Calculated properties

Within DFT-HSE06, Sr2AlMoO6 (I4/mmm) is found to have a theoretical energy gap of 1.31 eV.
Sc₂Ru₃Zn (#166) was studied in DFT-r2SCAN, where its interband part of Im ε(ω) at a photon energy of 3 eV equals 16 and its interband part of Im ε(ω) at a photon energy of 5 eV equals 6.9.
Within DFT-r2SCAN, Au₈Zn₂Sb (#12) is found to have an electron occupation of the 5p subshell per antimony atom of 3.5 and a mean energy of the filled antimony 5p states measured from the Fermi level of -3.99 eV.
Experimentally, BeSe (zinc blende (B3), F-43m) has a bulk modulus of 92.2 GPa (powder, 300 K). BeSe (beryllium selenide) (#164) was studied in PET-OMat-S+D3(BJ) (machine-learned potential), where its B0 equals 39 GPa.